crystal, space group, system, method, remark, result, experimental value
BrPoSb, P3m1, -, r²SCAN+rVV10, -, nearest neighbours (Sb–Po) 3.03 Å; nearest neighbours (Sb–Br) 3.11 Å, -
GaPdY4, C2/c, -, r2SCAN, -, "electrons per atom (filled shells, Ga 4p) 2.6; band centre from the Fermi level (filled shells, Ga 4p) -1.56 eV", -
La4Pt3, R-3c, -, r2SCAN, -, wavelength (dip in reflectance) 460 nm; reflectance (dip in reflectance) 21 %, -
Au2B2S3Se, C2, -, r²SCAN+SOC, -, undoped Seebeck coefficient with scattering by density of states (900 K) -757 μV/K, -
As2FeO6, C2/m, at 600 K, r²SCAN+U, -, lattice thermal conductivity within one 100 nm grain (a) 7.9 W/(m K); lattice thermal conductivity within one 100 nm grain (b) 7.5 W/(m K); lattice thermal conductivity within one 100 nm grain (c) 3.4 W/(m K), -
TiCo2Sn2, Pmmn, -, r2SCAN, -, site moments (Ti) -0.11 μB, -
Co7Cr, P4/mmm, -, HLE17, -, density of states within about 0.2 eV of the Fermi level 0.691 states/eV per atom; spin polarisation near the Fermi level -21.40 %, -
AsFe2, P4/nmm, -, PBEsol, -, elastic constant C33 346 GPa; elastic constant C44 25.3 GPa; elastic constant C66 71.2 GPa, -
CdLaSi, I41md, on the lattice of LaAgSi, r2SCAN, -, lowest optical phonon at the zone centre (negative if imaginary) 69.05 cm⁻¹, -
Y4As3S, I4/mmm, -, r2SCAN, "metallic, and in good metals electrons carry most of the heat", electronic thermal conductivity by Wiedemann Franz at 300 K 40 W/(m K); bulk over shear modulus 1.43; longitudinal sound speed 5.58 km/s; transverse sound speed 3.35 km/s; mean sound speed 3.71 km/s; Debye temperature 384 K; minimum lattice thermal conductivity 0.83 W/(m K), -
Ru2Si2U, I4/mmm, -, r2SCAN, without LO-TO splitting, highest zone-center phonon frequency 416 cm⁻¹, "highest zone-centre phonon 434 cm⁻¹ (body-centred tetragonal, single crystal, 300 K, Raman scattering)"
P2Ru2Th, Pnma, -, r2SCAN, -, energy above hull 0.0 meV/atom; cohesive energy 6.20 eV/atom; density 10.03 g/cm³; formation energy with spin-orbit coupling -1.137 eV/atom, -
scheelite-type LuVO4, I41/a, Mo on V's site, r²SCAN with HSE06 band edges, further charges may be stable, transition level above valence band (+1/0) 3.27 eV; transition level below conduction band (+1/0) 0.90 eV, -
GaAs/In0.125Al0.625Ga0.25P heterostructure grown on GaAs(001), -, -, HSE06+SOC, -, electron barrier from the first layer into the second -0.081 eV; hole barrier from the first layer into the second 0.697 eV; calculated first layer's gap 1.304 eV; calculated second layer's gap 1.921 eV, -
NaMg4, I-4, -, r2SCAN, -, volume 26 Å³ per atom, -
AgPd5Sc4, P4/mmm, "(110) surface plane, 4.7 Å film", rev-vdW-DF2, -, work function 3.8 eV, -
Eu3O7Ru, Cmcm, -, r²SCAN shifted to the HSE06 gap, -, calculated onset above band gap 0.03 eV; onset of direct absorption at 10 per μm 2.50 eV; direct absorption at 589 nm 0.00 per μm; efficiency of an ideal solar cell 0.5 μm thick by direct absorption 14.2 %, -
Ba3Ga3N5, C2/c, -, r2SCAN, -, electron Frohlich coupling 1.46; electron polaron binding 57 meV; electron polaron mass 0.44 m_e; mean longitudinal polar phonon 38 meV, -
KAl2(PO4)2(OH)·4H2O, Pba2, -, r²SCAN+rVV10, -, bulk over shear modulus 1.53; longitudinal sound speed 6.76 km/s; transverse sound speed 4.00 km/s; mean sound speed 4.43 km/s; Debye temperature 631 K; minimum lattice thermal conductivity 1.9 W/(m K), -
VO(PO4), P4/n, "O vacancy, site 2c at 0.25 0.25 0.75, in the growth that favours it most", r²SCAN+rVV10 with HSE06 band edges, further charges may be stable, formation energy with Fermi level in mid gap -0.19 eV, -
"P42/mnm IrO2(100) on R3m BaTiO3(11-20), fit 2", -, -, r²SCAN+rVV10, -, shortest distance across 1.95 Å; interface dipole 1.75 eV, -
ILiO6Pb2, C2/m, -, r2SCAN, -, field gradient Vzz (Li) -0.017 ×10²¹ V/m²; field gradient's asymmetry (Li) 0.74; quadrupole coupling size (Li) 0.016 MHz; highest NQR line (Li) 0.009 MHz; field gradient Vzz (Pb) -4.09 ×10²¹ V/m²; field gradient's asymmetry (Pb) 0.39, -
Ga3La, P63/mmc, -, r2SCAN, -, elastic constant (C11) 113 GPa; elastic constant (C12) 44.1 GPa; elastic constant (C13) 45.2 GPa; elastic constant (C33) 131 GPa; elastic constant (C44) 57.8 GPa, -
Ga3NiY2, Cm, -, r2SCAN, -, unscreened plasma energy of free electrons 3.31 eV; least unscreened plasma energy over polarisations 2.65 eV; lowest plasmon 14.09 eV; sunlight absorbed by an opaque piece 45 %; daylight through a 10 nm film 26 %; width of hyperbolic range 0.00 eV, -